Simulation summary

With DD-RSH-CAM, we obtain for an iodine-on-selenium substitution (I_Se) in LiGeSe₂ in P1̄ (Wyckoff 2i, at 0.26 0.66 0.07 in direct coordinates) (remark: further charges may be stable) an ε(+1/−1) − Ev of 1.93 eV and an Ec − ε(+1/−1) of 0.67 eV.

With r²SCAN+rVV10, we obtain for AuPd₂AgF₈ in P1̄ an Ag quadrupolar asymmetry parameter ηQ of 0.12.

Calculations on AgSO₄ in I4̄ with PBEsol+SOC yield a density of states within about 0.2 eV of the Fermi energy of 0.617 states/eV per atom.

With PBEsol+DMFT, we obtain for Sn₁₅BeMn₈ in Imm2 a max. long-lived d moment (PM state) of 2.159 μB and a highest instantaneous on-site magnetic moment of the d electrons of 2.738 μB.

Calculations on ZrPdAs in Pmmn with DFT-r2SCAN yield a CIELAB lightness L* of 74, an a* of 0.00, a yellowness (b*) of 1 and a colour coordinate C* (CIELAB) of 1.

Calculations on Mg2Si in P-62m with vdW-DF2 yield a volume per atom of 20.2 A^3/atom. When Mg2Si (Fm-3m) is measured, the volume is 21.22 Å³/atom (diffraction).

Calculations on RhV in Pmma (constrained to the CrRh lattice) with DFT-r2SCAN yield a lowest zone-centre optic mode frequency (negative when imaginary) of 68.14 1/cm.

Calculations on CoTlCl₃ in P6₃/mmc with r²SCAN+U yield an E_above_hull of 14 meV per atom, a crystallographic density Dx of 4.96 g cm⁻³ and a ΔHf (incl. SOC) of -1.072 eV per atom.

Calculations on PtCo₃N in Pm3̄m (elements: metals) with DFT-r2SCAN yield a minimum anti-site pair energy of 1.75 eV.

Calculations on Al₃MnZr₃Ge₂ in P6̄2m with DFT-r2SCAN yield a Zr 4d electron count per atom (filled states) of 3.2, a centroid of the occupied Zr 4d PDOS (EF = 0) of -2.56 eV, a Mn 3d electron count per atom (filled states) of 6.0, a centroid of the occupied Mn 3d PDOS (EF = 0) of -1.86 eV, an Al 3p electron count per atom (filled states) of 2.2 and a centroid of the occupied Al 3p PDOS (EF = 0) of -3.96 eV.

With r²SCAN+rVV10 with HSE06 band edges, we obtain for a nickel-on-molybdenum substitution (Ni_Mo) in ordered MoSe₀.₅S₁.₅ in P3m1 (Wyckoff 1b, x = 1/3, y = 2/3, z = 0.49, at the chemical potential limit most favourable to the defect) a formation energy in the +2 charge state with the Fermi level at the valence band maximum of 3.19 eV, a formation energy in the +1 charge state with the Fermi level at the valence band maximum of 2.68 eV, a formation energy in the 0 charge state with the Fermi level at the valence band maximum of 2.84 eV, a formation energy in the -1 charge state with the Fermi level at the valence band maximum of 3.56 eV and a formation energy in the -2 charge state with the Fermi level at the valence band maximum of 4.74 eV.

Calculations on PbCsBr₂Cl in Cmcm with r²SCAN+rVV10 yield a magnitude of the Cl quadrupole coupling constant of 16.1 MHz and a highest ν_NQR(Cl) of 8.27 MHz.

Calculations on InPtTh in P6̄2m with DFT-HSE06 yield a density of states within about 0.4 eV of the Fermi energy of 0.366 states/eV per atom.

With DFT-r2SCAN, we obtain for Ir₃Rh₅Co₂ in C2/m a DOS at the Fermi level (SOC included) of 1.11 per eV per atom and a binding energy per atom relative to free atoms (SOC included) of 5.46 eV per atom.

Calculations on ZnAgLa in C2/m with DFT-r2SCAN yield a La 5d electron count per atom (filled states) of 2.6, a centroid of the occupied La 5d PDOS (EF = 0) of -1.90 eV, a La 4f electron count per atom (filled states) of 0.2, a centroid of the occupied La 4f PDOS (EF = 0) of -1.39 eV, an Ag 4d electron count per atom (filled states) of 9.7 and a centroid of the occupied Ag 4d PDOS (EF = 0) of -5.15 eV.

With DFT-r2SCAN, we obtain for BiSn₃Mg₆ in Cmc2₁ a first-neighbor distance r(Mg–Sn) of 2.77 angstrom and a first-neighbor distance r(Mg–Bi) of 2.88 angstrom.

Calculations on 6R-TaS2 in R3m with r²SCAN+rVV10 (remark: metallic, and in good metals electrons carry most of the heat) yield a bulk-to-shear modulus ratio of 1.44, a P-wave velocity VP of 3.79 km s⁻¹, a shear sound velocity of 2.28 km s⁻¹, a mean acoustic wave velocity of 2.52 km s⁻¹, a Debye temperature of 279 K and a κL,min of 0.64 W m-1 K-1. Experimentally, TaS2 (2H, P63/mmc) has a Debye temperature of 236 K (calorimetric, specific heat).

With CAM-B3LYP, we obtain for Al₃PSb₂ in Pmm2 a calculated energy gap of 3.72 eV.

Calculations on Au₃K₂ in Immm with DFT-r2SCAN yield a formation energy per atom of -0.37 eV per atom.

With HSE06+D3, we obtain for Bi2Te2Se in R-3m (remark: without LO-TO splitting) an ω_max(Γ) of 163 1/cm. As measured, it has a highest zone-centre phonon of 154.7 cm⁻¹ (4 K, Raman scattering).

Calculations on PtNa₂O₂ in Immm with DFT-r2SCAN yield a high-frequency dielectric constant of 4.15, a lattice contribution to the permittivity ε_latt of 3.95, an index of refraction (n) of 2.04, a double refraction of 0.428, a reflectance R (hν < Eg) of 0.117 and an electronic polarisability of 8.27 Å³ per formula unit.

With DFT-r2SCAN, we obtain for RhV₂Ti in F4̄3m a volume dependence of the magnetic moment, ∂ln m/∂ln V of 3.66 and a bulk modulus of 164 GPa.

Calculations on the Cr₅AlSe₈(111) surface in F4̄3m (outermost layer Cr, subsurface 4 Se, from the bulk band edges) with DFT-HSE06 yield a surface IP of 6.68 eV.

With DFT-r2SCAN, we obtain for Ag₃SiI₂F₆ in C2/m a formation energy per atom of -1.86 eV per atom.